Formula; Symmetry; System; Functional; Average volume per atom [A^3/atom]; observed
HfMo2O5; P2_1/c, monoclinic; -; r²SCAN; 11; -
Cd3Ti5; Cmmm, orthorhombic; -; HSE06; 18; -
Ga5PtSc3; P-62m, hexagonal; -; HISS+SOC; 17; -
MgZn2S2Te; Imm2; -0.8% uniaxial strain along [100]; r²SCAN; 23; -
SnxCr1−xSe2 (x = 0.857); P-3m1, trigonal; statistically disordered mixed crystal; r²SCAN+rVV10; 25; -
CsTe4Y; P4/nbm, tetragonal; -; r²SCAN+rVV10; 37; -
C2CoSc; P4/nmm, tetragonal; -; r²SCAN; 10; -
CaISeTl; R3m, rhombohedral; -; r²SCAN+rVV10; 33; -
sodium metagallate; Pbca, orthorhombic; -; r²SCAN; 13; volume = 13.04 Å³/atom (295 K, diffraction)
CuLaPd; C2/m, monoclinic; -; r²SCAN; 21; -
PbSnTe2; R-3m; -; r²SCAN+rVV10; 33; -
CaF5Hg; C2/c, monoclinic; -; r²SCAN; 17; -
Ti3NiRh2; P4/mmm; -; PET-OMat-S (machine-learned potential); 14; -
LaNiSiN; P4/nmm; -; PBEsol; 15; -
Ni2Pd11Sn3; P4/mmm, tetragonal; -; PBEsol; 15; -
AgSmSe2; R-3m; -; PET-OMat-S (machine-learned potential); 25; -
ordered CuIn0.5Al0.5Se2; I-4, tetragonal; (001) plane strained biaxially by +1.5%; LDA; 22; -
Ba2In3Sn; Cm, monoclinic; -; HSE06; 33; -
Au2CuTe4V; P-42m, tetragonal; -; HISS; 30; -
AuSc2Zn; Fm-3m, cubic; -; r²SCAN; 19; -
AgMg2PtSb2; P-4m2, tetragonal; -; LDA; 21; -
Ca2Ga3Rh2Sn; Cm, monoclinic; -; r²SCAN; 20; -
C30H20; P-1; -; rVV10; 10; -
CuFeTi3; Fmmm, orthorhombic; -; r²SCAN; 15; -